- Ir4ScErSi4 (space group P4mm, tetragonal): PBE density 11.09 g/cm³, energy above competing phases 24 meV/atom, states at Fermi level 0.46 per eV per atom
- InSb3Te6 (space group Cm, monoclinic): PBE+D3(BJ) formation energy -0.2 eV/atom
- SnAuY (space group P63mc, hexagonal), cadmium-on-gold substitution, with 8.33% cadmium: PBEsol density of states within about 0.4 eV of the Fermi level 0.263 states/eV per atom
- Al3Cu2 (space group P-3m1, trigonal), (01-11) slab: r²SCAN surface energy 1.2 J/m2
- rhombohedral GeTe, -1% strain applied along the [1-100] axis: SevenNet-l3i5 (machine-learned potential) energy relative to the unstrained cell 0.465 meV/atom, uniaxial stress, positive in tension -0.519 GPa
- CoNiCu2 (space group Pmmm), (110) surface, 8.1 Å film: r²SCAN net magnetic moment 0.6 μB/atom
- Zn17Tm2 (space group R-3m, rhombohedral): r²SCAN (remark: 4f moments left out) net magnetic moment 0.0 μB/atom
- ZrCuTe2 (space group P3m1, trigonal): r²SCAN density 6.61 g/cm³, cohesive energy 4.11 eV/atom, states at Fermi level 0.38 per eV per atom
- MgGeAs2 (space group I-42d): r²SCAN with independent particles and r²SCAN's gap, where absorption reaches 1 per μm photon energy at which absorption reaches 1 per μm 1.41 eV
- Th4Si3Cl2 (space group P-3m1, trigonal): r²SCAN+rVV10 density 7.15 g/cm³, cohesive energy 5.97 eV/atom, states at Fermi level 0.547 per eV per atom
- Cd2AgMg (space group Fm-3m, cubic): LDA (remark: without LO-TO splitting) highest zone-center phonon frequency 240 cm-1
- SnInNi4Mn2 (space group P4/mmm, tetragonal): r²SCAN largest atomic moment 3.86 μB, magnetisation 0.97 T, size of the spin polarisation at Fermi level 36 %, lead of parallel spins over the best other order 67 meV per magnetic atom
- dolomite CaMgC2O6 (space group R-3, rhombohedral): r²SCAN bulk modulus 99 GPa; vs measured: bulk modulus 94 GPa (dolomite)
- Cr3O5 (space group C2/m, monoclinic): r²SCAN+U formation energy -2.1 eV/atom
- Co5Ru (space group P-3m1, trigonal): LDA net magnetic moment 1.3 μB/atom
- Ti3Co (space group P4/mmm, tetragonal): PET-OMat-S (machine-learned potential) formation energy -0.2 eV/atom
- Ni4CeCsAs4 (space group P4/mmm, tetragonal): r²SCAN calculated band gap 0.0 eV
- TlCrGeS4 (space group P2/m): r²SCAN mean electron effective mass 1.29 m_e
- B11 ZrAg (space group P4/nmm): r²SCAN volume 20 Å³/atom; vs measured: volume 19.85 Å³/atom (diffraction)
- B2NP (space group P-4m2), +3% uniaxial strain along [001]: GFN1-xTB (tight binding) volume 9 Å³/atom
- UCs4O5 (space group I4/m, tetragonal): r²SCAN+rVV10 formation energy -2.5 eV/atom
- TmLaO3 (space group Pnma, orthorhombic): PBE density 7.88 g/cm³, energy above competing phases 20 meV/atom
- ZnFeMn2N (space group P4/mmm, tetragonal): r²SCAN largest atomic moment 3.10 μB, size of the spin polarisation at Fermi level 34 %
- L12 SnPt3 (space group Pm-3m, cubic), under 4 GPa pressure: LDA volume 15 Å³/atom; vs measured: SnPt3 (Pm-3m) at ambient pressure: volume 16.00 Å³/atom (diffraction)
- AlAsO4 (space group I41md, tetragonal): r²SCAN volume 9 Å³/atom; vs measured: AlAsO4 (P3121): volume 13.66 Å³/atom (diffraction)
- MnFeO4H (space group Pm, monoclinic): r²SCAN+U shear modulus 114 GPa, Young's modulus 283 GPa
- Ni2LiGe (space group Fm-3m, cubic), keeping the LiNi2Sn lattice: PET-OMat-S (machine-learned potential) shear modulus (Hill average) 18.95 GPa, Young's modulus (Hill average) 50.89 GPa, elastic constant C11 58.81 GPa, elastic constant C12 51.44 GPa, elastic constant C44 46.99 GPa, Poisson's ratio (Hill average) 0.343
- AuCu3-type Sn3Y: PBE formation energy -0.4 eV/atom; vs measured: formation enthalpy -209.2 kJ/mol, or -0.5421 eV/atom (calorimetry)
- GaMg2CaN3 (space group Imm2, orthorhombic): r²SCAN formation energy -0.9 eV/atom
- NaBaAs (space group P-62m): r²SCAN+rVV10 volume 30 Å³/atom
- beta-cristobalite-type GeO2 (space group I-42d, tetragonal): PBEsol mean electron effective mass 0.49 m_e
- NiCoFeMn (space group F-43m, cubic): r²SCAN density 7.95 g/cm³, energy above competing phases 60 meV/atom, cohesive energy 4.51 eV/atom, states at Fermi level 0.55 per eV per atom